Formula, Space group, Functional, Remark, Result, observed
WTaCN, P3m1, PET-MAD-S 1.6 (machine-learned potential), doubtful: it relaxed to a cell whose proportions differ from the given one's by over 8%, modulus of rigidity (Hill average) 125.2 GPa; E_VRH 332.1 GPa; second-order elastic constant C11 454.2 GPa; second-order elastic constant C12 232.4 GPa; second-order elastic constant C13 247.1 GPa; second-order elastic constant C33 509.4 GPa, -
ZnBa2N2, I4/mmm, B3LYP, -, mean atomic volume 23.4 Å³ per atom, volume 22.51 Å³/atom (diffraction)